Simulation summary

- VNi6Rh [Amm2]: r2SCAN site moments (V) -0.75 μB, site moments (Rh) 0.42 μB
- B$_{2}$Co$_{2}$N$_{3}$Sc$_{3}$ [No. 139]: r2SCAN site moments (Co) 0.18 μB
- trigonal KMnO8Tc2 [P-3m1, trigonal]: r2SCAN site moments (Mn) 3.92 μB, site moments (Tc) -0.11 μB
- CrCs$_{2}$Np$_{2}$S$_{6}$ [No. 12]: r2SCAN+rVV10 site moments (Cr) 2.91 μB
- AsMnRh [No. 62]: r2SCAN site moments (Mn) 3.91 μB, site moments (Rh) -0.05 μB, site moments (As) -0.08 μB; vs experimental value: AsMnRh (P-62m): ordered moment = 3.55 μB (for Mn, roughly, at 6 K, by neutron diffraction)
- CrIrNi$_{2}$ [No. 123]: r2SCAN site moments (Cr) 2.44 μB, site moments (Ni) -0.37 μB, site moments (Ir) -0.34 μB
- C$_{20}$H$_{18}$F$_{4}$N$_{2}$NiO$_{6}$ [No. 2]: r2SCAN+rVV10 site moments (N) 0.04 μB, site moments (Ni) 1.66 μB
- Cs2CuCrSe4 [Fddd]: r2SCAN+rVV10 site moments (Cu) -0.13 μB, site moments (Cr) 1.53 μB, site moments (Se) -0.08 μB
- BaIrNi$_{2}$ [No. 166]: r2SCAN site moments (Ni) 0.31 μB, site moments (Ir) 0.31 μB
- NiPd$_{5}$Pt$_{2}$ [No. 139]: r2SCAN site moments (Ni) 1.25 μB, site moments (Pt) 0.26 μB
- FeK$_{3}$O$_{9}$Ta$_{2}$ [No. 164]: r2SCAN+U site moments (Fe) 4.05 μB
- CoMn$_{2}$Mo [No. 225]: r2SCAN site moments (Mo) -1.18 μB, site moments (Mn) 2.73 μB, site moments (Co) 1.49 μB
- Al$_{3}$PtY$_{10}$ [No. 194]: r2SCAN site moments (Al) 0.03 μB
- Ga2UBr8 [C2/m]: r2SCAN+rVV10 site moments (U) 1.96 μB
- Cl$_{6}$CrH$_{2}$ [No. 15]: r2SCAN+U+rVV10 site moments (Cr) 2.14 μB
- Sr12MgAu5 [Immm]: r2SCAN site moments (Mg) 0.13 μB
- Co$_{3}$Ir [No. 62]: r2SCAN site moments (Ir) 0.56 μB
- Fe$_{2}$Ni [No. 12]: r2SCAN site moments (Ni) 0.85 μB
- BaCr$_{2}$O$_{8}$Sr$_{2}$ [No. 5]: r2SCAN+U site moments (Cr) 0.78 μB
- Mn5Sb4 [I4/m]: r2SCAN site moments (Sb) -0.14 μB
- MnO$_{6}$RuSn [No. 102]: r2SCAN+U site moments (Mn) 2.75 μB, site moments (Ru) -1.17 μB
- KPuS$_{3}$Zn [No. 63]: r2SCAN+rVV10 site moments (Pu) 4.74 μB
- CoCr$_{2}$Se$_{4}$ [No. 227]: r2SCAN site moments (Co) -2.35 μB, site moments (Cr) 2.83 μB, site moments (Se) -0.12 μB
- CaCr$_{2}$F$_{12}$ [No. 2]: r2SCAN+U+rVV10 site moments (Cr) 0.84 μB
- MgVSiO5 [Cc]: r2SCAN+U site moments (V) 0.75 μB
- Cu$_{2}$Gd$_{2}$Tl [No. 65]: r2SCAN site moments (Gd) 7.18 μB
- CoF$_{12}$Ta$_{2}$ [No. 2]: r2SCAN+U+rVV10 site moments (Co) 2.65 μB
- FePd$_{6}$ [No. 12]: r2SCAN site moments (Fe) 3.59 μB
- Cl$_{8}$Co$_{2}$KPd [No. 2]: r2SCAN+U+rVV10 site moments (Co) 2.53 μB, site moments (Pd) -0.52 μB
- Ti3VIr2 [P-3m1]: r2SCAN site moments (V) 1.26 μB, site moments (Ir) 0.04 μB
- Tl2Cu3RuF12 [C2/m]: r2SCAN site moments (Ru) 1.18 μB
- YNpGe2O8 [I-4m2]: r2SCAN site moments (Np) 1.85 μB